formula & method & result & lab value \\
\hline
Heusler Mn$_2$VGa & vdW-DF2 & Mn spin moment 1.42 Bohr magnetons; V spin moment 0.80 Bohr magnetons & ordered moment -1.28 μB (for Mn, 295 K, neutron diffraction at room temperature), ordered moment 0.71 μB (for V, 295 K, neutron diffraction at room temperature) \\
L12-ordered Mn$_3$Ir & DFT-r2SCAN & Mn spin moment 3.74 Bohr magnetons & ordered moment 2.6 μB (L12 (AuCu3 type), for Mn) \\
α-dimanganese silicate & revPBE & Mn spin moment 4.17 Bohr magnetons & ordered moment 5 μB (orthorhombic, for Mn, 4.2 K) \\